First-principles data

IOF [P212121] / r²SCAN+rVV10 / cell volume per atom 17.9 Å³/atom
LaCl (lanthanum monochloride) [R-3m] / r²SCAN+rVV10 / cell volume per atom 33.0 Å³/atom
AlBP2 [P-4m2] / GGA-PBEsol / cell volume per atom 15.7 Å³/atom
TiSrN2 [P4/nmm] / HSE06 hybrid DFT / cell volume per atom 14.4 Å³/atom
CsPb(CO3)F (cesium lead carbonate fluoride) [P-6m2] / r2SCAN meta-GGA / cell volume per atom 18.1 Å³/atom [experimental value: volume = 18.35 Å³/atom (293 K, diffraction)]
CuRh2Sb [I4/mmm] / r²SCAN+rVV10 / cell volume per atom 14.4 Å³/atom
hcp osmium / r2SCAN meta-GGA / cell volume per atom 13.9 Å³/atom [experimental value: volume = 13.98 Å³/atom (diffraction)]
PtGd2BaO5 [P4/mbm] / GGA-PBE / cell volume per atom 14.7 Å³/atom [experimental value: volume = 14.40 Å³/atom (diffraction)]
silicon-II / DFT-LDA / cell volume per atom 14.9 Å³/atom [experimental value: Si (Fd-3m): volume = 20.02 Å³/atom (300 K, diffraction)]
SnZr3O8 [P2] / r2SCAN meta-GGA / cell volume per atom 12.3 Å³/atom
TaIr [I41/amd] / r2SCAN meta-GGA / cell volume per atom 15.9 Å³/atom [experimental value: TaIr (Pmma): volume = 15.47 Å³/atom (diffraction)]
LaSBr (lanthanum sulfide bromide) [P4/nmm] / GGA-PBE / cell volume per atom 29.0 Å³/atom